Calculated properties

PBE0 run on ordered Hf0.5Zr0.5O2 (Pc), Al–La complex (AlHf–LaHf), ordered alloy phase (remark: the host may rearrange around Al_Hf–La_Hf(+1); the host may rearrange around Al_Hf–La_Hf(0)) finished: (1+/0) donor level above the valence band = 0.83 eV
DFT (PBEsol) run on chromium ditelluride (Pnnm) (remark: not the ground state) finished: lattice parameter along the a axis = 5.536 Å, cell parameter along the b axis = 6.515 Å, c-axis lattice parameter = 3.847 Å, density = 7.352 g/cc, mean nearest-neighbour distance = 2.625 Å, min. Cr–1NN distance = 2.625 Å
r²SCAN+U run on ahlfeldite (NiSeO3·2H2O) finished: shear modulus of elasticity = 27.5 GPa, Young's modulus of elasticity = 70.7 GPa, Poisson's ratio (μ) = 0.29, density = 3.53 g/cc, K = 52.6 GPa, elastic anisotropy (universal index) = 0.97; vs lab value: density = 3.416 g/cm³ (298 K)
r²SCAN+U run on Ba3Mn2O6 (I4/mmm) finished: single-axis rms displacement u_rms (Ba, 0 K) = 0.035 Å, single-axis rms displacement u_rms (Mn, 0 K) = 0.038 Å, single-axis rms displacement u_rms (O, 0 K) = 0.062 Å
r²SCAN+rVV10 run on Cu2Ta2Se5 (P2) finished: density = 7.20 g/cc, formation energy ΔE_cp relative to the most competing phases = 44 meV per atom, E_coh per atom = 4.95 eV per atom, total density of states (TDOS) at E_F = 0.13 per eV per atom
revPBE run on rutile germanium oxide finished: atomic volume = 10 A^3/atom; vs lab value: volume = 9.22 Å³/atom (diffraction)
PET-OMat-S (machine-learned potential) run on MgTa2O6 (P42/mnm), +3% uniaxial strain along [110] finished: atomic volume = 12 A^3/atom; vs lab value: unstrained MgTa2O6 (P42/mnm): volume = 11.38 Å³/atom (diffraction)
HSE06 hybrid DFT run on Fr3Ca2I2Cl5 (I4/mmm) finished: calculated direct gap E_g^dir = 5.30 eV, bandgap calculated with spin–orbit coupling (SOC) = 4.91 eV, calculated smallest direct gap including spin–orbit coupling (SOC) = 4.91 eV
r2SCAN meta-GGA run on LaGa2 (I41/amd) finished: plasma frequency = 3.87 eV, r.m.s. Fermi speed = 4.97 ×10⁵ m/s, ρ_0λ product = 16.8 ×10⁻¹⁶ Ω m², minimum unscreened plasma frequency = 3.69 eV, maximum plasma frequency = 3.95 eV, ρ_0λ along the best axis = 16.5 ×10⁻¹⁶ Ω m²
HSE06 hybrid DFT run on AgVTeO5 (P21/c), (011) face, AgO termination above Te and O, from the bulk band edges finished: E_vac − E_CBM = 2.7 eV
r²SCAN+rVV10 run on cubic LiZnP(110) grown on monoclinic AlWO4(20-1) finished: ideal work of separation = 0.674 J m⁻², minimum distance across the interface d_min = 1.69 Å, interfacial dipole shift = -1.49 eV
r²SCAN+U run on brownmillerite Ca2Cr2O5, 600 K finished: lattice thermal conductivity along the a axis within a single 100 nm grain = 2.1 W m-1 K-1, κ_L along b in a single 100 nm grain = 2.1 W m-1 K-1, phonon thermal conductivity in the c direction inside one 100 nm grain = 1.9 W m-1 K-1